Calculated properties

PET-OMAD-S (machine-learned potential) predicts that CsCl-type NiAl (at 2.5 gigapascals) has an average linear CTE at 300 K of 13.16 ×10⁻⁶ K⁻¹, a heat-capacity-weighted average of the mode Grüneisen parameters at 300 K of 2.064, a Cp (300 K) of 45.54 J/(mol K) and an entropy at 298.15 K of 51.46 J/(mol K). Experimentally, NiAl (CsCl type, Pm-3m) at ambient pressure has a standard entropy of 12.93 cal/(mol K) (298 K). Experimentally, NiAl (Pm-3m) at ambient pressure has a linear thermal expansion coefficient of 14.8 10⁻⁶/K (mean up to 800 C) and a heat capacity of 10.984 cal/(mol K) (298 K).
DFT (PBEsol) predicts that KF (Fm3̄m) has an average linear CTE at 300 K of 32.64 ×10⁻⁶ K⁻¹, a heat-capacity-weighted average of the mode Grüneisen parameters at 300 K of 1.585, a Cp (300 K) of 49.40 J/(mol K) and an entropy at 298.15 K of 66.48 J/(mol K). When it is measured, the linear thermal expansion coefficient is 31.4 10⁻⁶/K (300 K), the Grüneisen parameter is 1.45 (298.15 K, thermodynamic), the heat capacity is 49.04 J/(mol K) (298 K) and the standard entropy is 66.6 J/(mol K) (298.15 K, evaluated compilation).